Simulation summary

compound  space group  system  experiment  functional  remark  result
Mo2SSe2Te  P3m1, No. 156  Te_Mo⁰ defect (next to 3 S and 3 Se), 24 atoms per supercell, pure elements as reference  -  PBE  doubtful: it includes the strain energy of another functional's geometry  formation energy 5.78 eV
TbReSi2  Cmcm  -  -  PBE  4f moments left out  magnetic moment 0.00 μB/atom
K2Mn5Cl12  P2/m  -  -  r²SCAN+U+rVV10  the magnetic order is undecided  largest atomic moment 4.53 μB; magnetisation 0.55 T; lead of parallel spins over the best other order 0.0 meV per magnetic atom
Ru2ZrIn intermetallic  Fm-3m, No. 225  -  -  PBEsol, harmonic  -  lowest optical phonon at Γ (negative if imaginary) by PBEsol 152 cm⁻¹; highest phonon at Γ without the LO shift by PBEsol 189 cm⁻¹; lowest phonon among the waves that double the cell (negative if imaginary) by PBEsol 90 cm⁻¹; most imaginary phonon (negative, or 0 if there is none) by PBEsol 0 cm⁻¹; top of the phonon spectrum by PBEsol 228 cm⁻¹; mean phonon frequency by PBEsol 158 cm⁻¹
Zr6FeGa2 intermetallic  P-62m, No. 189  -  -  PBE  -  volume 19.9 Å³/atom
V3CAs  Cmcm, No. 63  -  -  r2SCAN  -  bulk modulus 201 GPa
Ba3AgZnP3 (barium silver zinc phosphide)  P21/m, No. 11  -  -  HSE06  -  calculated band gap 1.13 eV
delafossite LuAgO2  R-3m, No. 166  -  -  r2SCAN  -  formation energy -2.46 eV/atom
Mn2Cr3O8 (manganese chromium oxide)  C2/m, No. 12  -  -  r²SCAN+U  -  formation energy -2.08 eV/atom
IrAsI  P3m1  sheet, 4 layers  -  optB88-vdW  -  cleavage energy 0.58 J/m2
LuScSb (lutetium scandium antimonide)  P4/nmm, No. 129  -  -  r²SCAN+rVV10  the magnetic order is undecided  largest atomic moment 0.32 μB; magnetisation 0.06 T; size of the spin polarisation at Fermi level 16 %; lead of parallel spins over the best other order 4 meV per magnetic atom
Ca2MgNi3N3  C2/c  -  -  a learned potential, quasi-harmonic to first order, on a structure that the potential relaxed and DFT didn't  -  mean linear thermal expansion at 300 K by a learned potential 9.4 10⁻⁶/K; mean linear thermal expansion from 300 to 1000 K by a learned potential 10.8 10⁻⁶/K; mean Grüneisen parameter at 300 K by a learned potential 1.18; thermal pressure coefficient at 300 K by a learned potential 2.84 MPa/K
BaMnCuP2 (barium manganese copper phosphide)  Cmme, No. 67  -  -  r2SCAN  -  magnetic moment 0.00 μB/atom
NiBe2Ge (nickel beryllium germanide)  I4/mmm, No. 139  -  -  r2SCAN  -  magnetic moment 0.00 μB/atom
zinc-blende boron phosphide  F-43m, No. 216  -  volume 11.77 Å³/atom (diffraction)  MS2  -  volume 11.6 Å³/atom
lithium antimonide  Fm-3m, No. 225  (001)-plane biaxial strain: +0.8%  -  PBEsol  -  hole mass (harmonic mean over directions) 0.278 m_e; energy relative to the unstrained cell 0.345 meV/atom; mean in-plane stress, positive in tension 0.412 GPa
ordered Mg0.5Zn0.5Se  R3m, No. 160  -  -  LDA  -  electron effective mass 0.13 m_e
tin disulfide  Fd-3m, No. 227  -  -  derived from perturbation theory for the dielectric response (r²SCAN)  -  largest principal refractive index 2.54; mean Born charge of Sn 3.75 e
Ra2ScPaO6 (radium scandium protactinium oxide)  Fm-3m, No. 225  -  -  r²SCAN+rVV10  -  density 8.58 g/cm³; cohesive energy 6.81 eV/atom
OV⁰ in 3C-SiC with back C at (−1, −1, +1)% strain  -  -  -  ΔSCF r²SCAN with transition dipole from the orbitals  -  radiative lifetime 23.0 ns
ordered Ga0.5Al0.5Sb  P-4m2, No. 115  -  -  PET-OMAD-S (machine-learned potential)  -  volume 28.8 Å³/atom
ordered Ge0.5Si0.5O2  I41md, No. 109  -  -  HSE06@PBE  -  calculated band gap 4.99 eV
Mn3Ba2Sb2O2  I4/mmm, No. 139  -  -  r2SCAN  -  volume 21.9 Å³/atom
Ra3SnS4 (radium tin sulfide)  R3m, No. 160  -  -  r²SCAN+rVV10  -  density-of-states mass of the electrons 0.74 mₑ; electron mass in the lightest direction 0.42 mₑ; electron mass in the heaviest direction 0.78 mₑ; electrons' distance to the next band at their edge 0.36 eV; density-of-states mass of the holes 0.59 mₑ; hole mass in the lightest direction 0.53 mₑ